First-principles data

We ran EAM (force field) on Ti2AgAu (Pmm2) (1 + 1 superlattice) and found that its Debye temperature from elastic constants is 230.9 K.

We ran DFT-HSE06 on ordered Hg0.25Cd0.5Zn0.25Sb (I2_12_12_1) and found that its calculated band-gap energy is 1.3 eV.

We ran HSE06+SOC on alpha-TiNI and found that its Seebeck coefficient at zero doping and T = 300 K is 14 μV K⁻¹, its Seebeck coefficient at zero doping and T = 600 K is 9 μV K⁻¹ and its Seebeck coefficient at zero doping and T = 900 K is 20 μV K⁻¹.

We ran DFT-r2SCAN on CaY2O4 (Cmcm) and found that its electron DOS mass m_de is 0.91 m_0, its N_C (300 K) is 2.2e+19 cm⁻³, its energy separation between the two lowest conduction bands is 0.19 eV, its valence-band hole effective mass is 1.9 m_0, its hole DOS effective mass is 5.3 m_0 and its valence-band effective DOS at 300 K is 3.1e+20 cm⁻³.

We ran HSEsol on Re3Si (Fm-3m) and found that its bulk modulus is 366 GPa.

We ran r2SCAN+rVV10 on ZnIn5Se8 (F-43m) and found that its bulk modulus is 61 GPa.

When the Nb_Si defect in thortveitite-type Y2Si2O7 (1 in 6) is calculated with DFT-HSE06 (remark: doubtful: two programs disagree under PBEsol), the largest atomic spin magnetic moment is 0.474 μ_B.

We ran DFT-r2SCAN on CaPdUSe3 (P2_1/m) and found that its Ca-3d N(E_F) per eV per Ca atom is 0.043, its Pd-4d N(E_F) per eV per Pd atom is 0.25, its U-6d N(E_F) per eV per U atom is 0.088, its U-5f N(E_F) per eV per U atom is 0.79 and its Se-4p N(E_F) per eV per Se atom is 0.083.

We ran PBE0 on the Nb_Sn–V_Sn complex in rutile SnO2 (P4_2/mnm) (remark: Nb_Sn–v_Sn can rearrange into a lower defect; v_Sn can rearrange into a lower defect) and found that its E_b ((Nb_Sn–V_Sn)′′ from Nb_Sn^• + V_Sn′′′, > 0 is attractive) is 2.95 eV.

We ran DFT-r2SCAN on Ca7CuPt2O12 (C2) and found that its average volume of calcium atoms by Bader partitioning is 11.7 Å3, its average volume of copper atoms by Bader partitioning is 11.1 Å3, its average volume of platinum atoms by Bader partitioning is 11.8 Å3 and its average volume of oxygen atoms by Bader partitioning is 13.3 Å3.

When Na2AgCaBr5 (Cmc2_1) is calculated with r2SCAN+rVV10, the electron DOS mass m_de is 0.36 m_0, the N_C (300 K) is 5.5e+18 cm⁻³, the energy separation between the two lowest conduction bands is 0.86 eV, the valence-band hole effective mass is 4.1 m_0, the hole DOS effective mass is 4.6 m_0 and the valence-band effective DOS at 300 K is 2.5e+20 cm⁻³.

When K2NpBr4Cl2 (C2/m) is calculated with r2SCAN+rVV10 shifted to the HSE06 gap, the absorption threshold for vertical transitions at α = 1 μm⁻¹ is 3.48 eV, the calculated offset of the absorption onset above the band gap is 0.15 eV, the absorption threshold for vertical transitions at α = 10 μm⁻¹ is 4.42 eV, the direct optical absorption coefficient α at λ = 589 nm is 0.00 per μm and the ideal solar cell efficiency for a 0.5 μm thick absorber with direct absorption only is 0.5 %.

We ran r2SCAN+U on La2CoMnO6 (C2/m) and found that its electron occupation of the 5d subshell per lanthanum atom is 1.1, its lanthanum 5d band centre (filled states only, valence band top at zero) is -3.49 eV, its electron occupation of the 4f subshell per lanthanum atom is 0.2, its lanthanum 4f band centre (filled states only, valence band top at zero) is -2.58 eV, its electron occupation of the 3d subshell per cobalt atom is 7.1 and its cobalt 3d band centre (filled states only, valence band top at zero) is -2.88 eV.

When Ga4P3As (P-43m) (on the lattice of Ga4P3Sb) is calculated with DFT-HSE06, the calculated smallest direct gap is 1.829 eV.

We ran r2SCAN+SOC on Ti3LiAl2 (Cmmm) and found that its volume per atom is 16 Å3/atom.

We ran r2SCAN+D3(BJ)-ATM on Cu3Al (P6_3/mmc) and found that its calculated band-gap energy is 0.0 eV.

We ran PBE0 on SbSeI (Pnma) (remark: without LO-TO splitting) and found that its maximum zone-center phonon frequency (no LO-TO splitting) is 232 1/cm. When SbSeI (Pnma) is measured, the highest zone-centre phonon is 206 cm⁻¹ (film, Raman scattering).

We ran DFT-r2SCAN on Pd8Ga2Bi (C2/m) and found that its principal component of the electric field gradient at the gallium site is 3.72 ×10²¹ V/m², its quadrupole asymmetry parameter for gallium is 0.31, its Ga quadrupolar coupling magnitude is 15.4 MHz, its highest Ga NQR frequency is 7.82 MHz, its principal component of the electric field gradient at the bismuth site is -31.0 ×10²¹ V/m² and its quadrupole asymmetry parameter for bismuth is 0.30.

We ran DFT-r2SCAN on GaTaO4 (Cmmm) (at 600 K) and found that its median group velocity v_g of the heat carriers in the most thermally resistive direction is 2.4 km s⁻¹ and its median lifetime of the phonons responsible for heat conduction along the hardest heat-flow direction is 2.1 ps.

We ran DFT-r2SCAN on NbNiRhZn (I-4m2) and found that its average volume of niobium atoms by Bader partitioning is 13.0 Å3, its average volume of nickel atoms by Bader partitioning is 12.8 Å3, its average volume of rhodium atoms by Bader partitioning is 17.3 Å3 and its average volume of zinc atoms by Bader partitioning is 11.9 Å3.

We ran WC on RhCu7 (Fm-3m) (+2% biaxial strain in the (001) plane) and found that its near-Fermi-level density of states (DOS, window half-width ≈ 0.2 eV) is 0.453 states/eV per atom.

When CsAgCoCl4 (P2_1/m) is calculated with r2SCAN+U+rVV10, the Curie–Weiss θ is -4.5 K.

We ran DFT-r2SCAN on Sr2Ni9Ga (Cmmm) and found that its μ_0M_s is 0.21 T and its spin polarization at the Fermi level is -56 %.

We ran PET-OMat-S (machine-learned potential) on Na2CdSTe (P3m1) and found that its polycrystalline shear modulus in the Voigt-Reuss-Hill approximation is 11.83 GPa, its Young's modulus (Voigt–Reuss–Hill average) is 30.68 GPa, its C11 is 50.27 GPa, its C12 is 24.78 GPa, its C13 is 14.04 GPa and its C33 is 31.43 GPa.

We ran DFT-r2SCAN on Cd5(BO3)3Cl (Cm) and found that its frequency of the most intense IR-active phonon is 1210 1/cm, its integrated intensity of the strongest infrared absorption band is 3769 km/mol, its total integrated IR intensity is 12293 km/mol and its wavenumber of the highest-lying longitudinal polar phonon is 1338 1/cm.

When BaGd2O4 (Pnma) is calculated with r2SCAN shifted to the HSE06 gap, the absorption threshold for vertical transitions at α = 1 μm⁻¹ is 4.99 eV, the calculated offset of the absorption onset above the band gap is 0.31 eV, the absorption threshold for vertical transitions at α = 10 μm⁻¹ is 5.91 eV, the direct optical absorption coefficient α at λ = 589 nm is 0.00 per μm and the ideal solar cell efficiency for a 0.5 μm thick absorber with direct absorption only is 0.0 %.

When glassy 64Al2O3·24.6SiO2·11.4Y2O3 is calculated with r2SCAN+rVV10 (remark: a learned potential made the glass), the ρ is 3.368 g cm⁻³, the Young's modulus E is 133.451 GPa, the average number of nearest neighbors per cation is 4.738, the average bond length is 1.886 Å and the formation energy E_f is -3.269 eV/atom.

We ran r2SCAN+rVV10 on CoNi2Pd (R-3m) and found that its near-Fermi-level density of states (DOS, window half-width ≈ 0.2 eV) is 1.032 states/eV per atom, its average v_F is 3.556 10⁵ m/s, its spin polarization P close to the Fermi level is -69.65 % and its largest atomic spin magnetic moment is 2.037 μ_B.

When γ-CuI (F-43m) (at 0.5 GPa) is calculated with DFT (LDA) (remark: without LO-TO splitting), the maximum zone-center phonon frequency (no LO-TO splitting) is 160 1/cm. Measurements on CuI (F-43m) at ambient pressure find a highest zone-centre phonon of 133 cm⁻¹ (single crystal, 80 K, Raman).

We ran DFT-r2SCAN on Y3CoIn3Sn2 (P-62m) and found that its principal component of the electric field gradient at the indium site is -13.1 ×10²¹ V/m², its quadrupole asymmetry parameter for indium is 0.17, its In quadrupolar coupling magnitude is 244 MHz, its highest In NQR frequency is 40.5 MHz, its principal component of the electric field gradient at the tin site is -14.2 ×10²¹ V/m² and its quadrupole asymmetry parameter for tin is 0.00.

We ran SevenNet-l3i5 (machine-learned potential) on CoGeO3 (R32) and found that its bulk modulus is 186 GPa.

We ran MS0 on In2Te3 (Fdd2) and found that its near-Fermi-level density of states (DOS, window half-width ≈ 0.2 eV) is 0.199 states/eV per atom.